First-principles data

MgZn4S3Se2 [Imm2] | vdW-DF2 (remark: doubtful: it includes the strain energy of another functional's geometry) | formation energy -0.99 eV/atom
Zr3TaN4 [P-6m2, No. 187] | r2SCAN | formation energy -1.72 eV/atom
CuCd2GaS4 [I-4, No. 82] | HSE06 | formation energy -0.75 eV/atom
In2CuAu3Sn3 [P3m1, No. 156] | PET-MAD-S 1.6 (machine-learned potential) | formation energy -0.13 eV/atom
Ca6VO8 [Fm-3m, No. 225] | r2SCAN | formation energy -3.12 eV/atom
Mg6SnO8 [Fm-3m, No. 225] | HSE06 | formation energy -2.57 eV/atom
La2NpZrN4 [P2/m, No. 10] | r2SCAN | formation energy -1.66 eV/atom
defect chalcopyrite HgGa2Se4 | PBE+D3 | formation energy -0.49 eV/atom
Sc6GeTe2Se3 [C2/m] | r2SCAN | formation energy -1.53 eV/atom
Y4RuIn2 [C2/m, No. 12] | r2SCAN | formation energy -0.48 eV/atom
rutile PbO2 | AM05 (remark: doubtful: it includes the strain energy of another functional's geometry) | formation energy -0.72 eV/atom; vs experiment: formation enthalpy -277.4 kJ/mol, or -0.9584 eV/atom (tetragonal, 298 K)
Be3GeP2Te2 [P-4m2] | r2SCAN+rVV10 | formation energy -0.37 eV/atom
LiNiGa2 [Fm-3m, No. 225] | r2SCAN | formation energy -0.38 eV/atom
K3ClF2 [Immm] | r2SCAN+rVV10 | formation energy -2.70 eV/atom
V2Ni3 [I4/mmm] | PBEsol | formation energy -0.18 eV/atom
AlV3O6F2 [Cm, No. 8] | r2SCAN+U | formation energy -2.81 eV/atom
ErBr3 [C2/m, No. 12] | r2SCAN+rVV10 | formation energy -2.13 eV/atom; vs experiment: ErBr3 (R-3): formation enthalpy -835.9 kJ/mol (powder, 298.15 K, solution calorimetry in HCl)
Hg3ZnSeSTe2 [Amm2, No. 38] | WC | formation energy -0.24 eV/atom
HfZr2C [Cm, No. 8] | r2SCAN | formation energy -0.56 eV/atom
CeTe3 [Cmcm, No. 63] | BEEF-vdW | formation energy -1.00 eV/atom
In2AlP2Sb [P3m1, No. 156] | WC (remark: doubtful: it includes the strain energy of another functional's geometry) | formation energy -0.20 eV/atom
TaPt8 [I4/mmm, No. 139] | rev-vdW-DF2 (remark: doubtful: it includes the strain energy of another functional's geometry) | formation energy -0.43 eV/atom
Fr2TaAt6 [I4/mmm, No. 139] | r2SCAN+rVV10 | formation energy -0.86 eV/atom
MgPt3Cu2 [Cmmm, No. 65] | r2SCAN | formation energy -0.43 eV/atom